Computed values

In4Ga2N3As3 (P3m1, trigonal), magnesium-for-indium substitution (site 4 of 4), 1 in 16
functional: DFT (r2SCAN)
density of states N(E) averaged over approximately EF ± 0.4 eV: 0.123 states/eV per atom

CuNiInF6 (P-31c, trigonal)
functional: r2SCAN+U
mean Cu Bader volume: 12.6 Å^3
mean Ni Bader volume: 8.9 Å^3
mean In Bader volume: 11.6 Å^3
mean F Bader volume: 13.5 Å^3

C10H16N2O4 (P21, monoclinic)
functional: r2SCAN+rVV10
electron effective mass along a: 4.8 m_e
electron effective mass along [010]: 5.9 m_e

U2Ti3Si4 (P21/c, monoclinic)
functional: DFT (r2SCAN)
number of 6d electrons per uranium atom in filled states: 3.2
normalized first moment of the occupied U 6d projected density of states about EF: -2.83 eV
number of 5f electrons per uranium atom in filled states: 2.9
normalized first moment of the occupied U 5f projected density of states about EF: -0.69 eV
number of 3d electrons per titanium atom in filled states: 2.9
normalized first moment of the occupied Ti 3d projected density of states about EF: -1.51 eV

La6Sn2ON (Fm-3m, cubic)
functional: r2SCAN+rVV10
elastic constant C11: 144 GPa
elastic constant C12: 43.6 GPa
elastic constant C44: 37.8 GPa

Ag2InAlSe4 (I-4, tetragonal)
functional: r2SCAN+rVV10
ΔHf: -0.6 eV per atom

Ti6CoGe2 (P-62m, hexagonal)
functional: DFT (r2SCAN)
Drude plasma frequency: 2.32 eV
√⟨v_F²⟩: 2.16 ×10⁵ m/s
product of resistivity and mean free path: 22.5 ×10⁻¹⁶ Ω m²
smallest intraband plasma frequency: 1.69 eV
largest intraband plasma frequency: 3.24 eV
product of bulk resistivity and mean free path (ρ0λ) along the optimal axis: 13.2 ×10⁻¹⁶ Ω m²

manganese(II) orthosilicate olivine
functional: RPBE
compression modulus: 49 GPa
lab value: bulk modulus = 128.8 GPa (ultrasonic resonance)